Co3Lu in #166 | r²SCANh | net magnetic moment 1.10 μB per atom
GeRu2V in #123 | DFT (r2SCAN) | net magnetic moment 0.00 μB per atom
MnFeCoAl in F-43m | DFT (r2SCAN) | net magnetic moment 0.74 μB per atom [experimental value: saturation moment per atom 0.775 μB (5 K, SQUID magnetometry)]
Mn2VAl in Fm-3m | DFT (r2SCAN) | net magnetic moment 1.04 μB per atom [experimental value: saturation moment per atom 0.5 μB (L2_1 Heusler)]
Cl6Gd2KO5SrY3 in #8 | hybrid DFT (HSE06) | net magnetic moment 0.00 μB per atom
Mn2NbO8Zr in #65 | r²SCAN+U | net magnetic moment 0.00 μB per atom
AlNiO6Pr2 in #148 | HSE12s | net magnetic moment 0.50 μB per atom
Co2MoPt in #119 | DFT (r2SCAN) | net magnetic moment 0.69 μB per atom
Ir3PtSn4 in #53 | DFT (r2SCAN) | net magnetic moment 0.00 μB per atom
CeS2Tl in #166 | r²SCAN+rVV10 | net magnetic moment 0.25 μB per atom
PtRhTi2 in #12 | DFT (r2SCAN) | net magnetic moment 0.00 μB per atom
O9SrV4 in #85 | r²SCAN+U | net magnetic moment 0.00 μB per atom
InLaO8W2 in #82 | DFT (r2SCAN) | net magnetic moment 0.00 μB per atom
In2MgO5Sr in #187 | DFT (r2SCAN) | net magnetic moment 0.00 μB per atom
CoRh2Ir9 in P4/mmm | DFT (r2SCAN) | net magnetic moment 0.00 μB per atom
Cs3IrLiO4 in #15 | DFT (r2SCAN) | net magnetic moment 0.00 μB per atom
Ga8Mg16N32P7Sb in #8 | r²SCANh | net magnetic moment 0.00 μB per atom
CrF10Mn4 in #166 | r²SCAN+U | net magnetic moment 0.00 μB per atom
AgNiTi2 in #225, in the Sc2NiAg lattice | PBEsol+SOC | net magnetic moment 0.47 μB per atom
Co8Fe4Ga3Si in #166 | DFT (r2SCAN) | net magnetic moment 1.32 μB per atom
Al4BaCu9 in #46 | DFT (r2SCAN) | net magnetic moment 0.00 μB per atom
Au31KS16 in #166 | B3LYP | net magnetic moment 0.00 μB per atom
B6Fe8La3 in #69 | DFT (r2SCAN) | net magnetic moment 0.00 μB per atom
NiSbSc in #216, in the LuNiSb lattice | DFT (r2SCAN) | net magnetic moment 0.00 μB per atom
F2Ga2O5Ra3 in #139 | DFT (r2SCAN) | net magnetic moment 0.00 μB per atom
CuF4Sr in #88 | DFT (r2SCAN) | net magnetic moment 0.17 μB per atom
Ag3K2P2Rb in #166 | r²SCAN+rVV10 | net magnetic moment 0.00 μB per atom
NpO5Pb2 in #71 | r²SCAN+U | net magnetic moment 0.00 μB per atom
La2Se5U in #62 | r²SCAN+rVV10 | net magnetic moment 0.00 μB per atom
Ba2PtNiO6 in Fm-3m | DFT-LDA | net magnetic moment 0.00 μB per atom
In2MgN4Si in #14 | DFT (r2SCAN) | net magnetic moment 0.00 μB per atom
K3USb2Se6 in C2/m | r²SCAN+rVV10 | net magnetic moment 0.00 μB per atom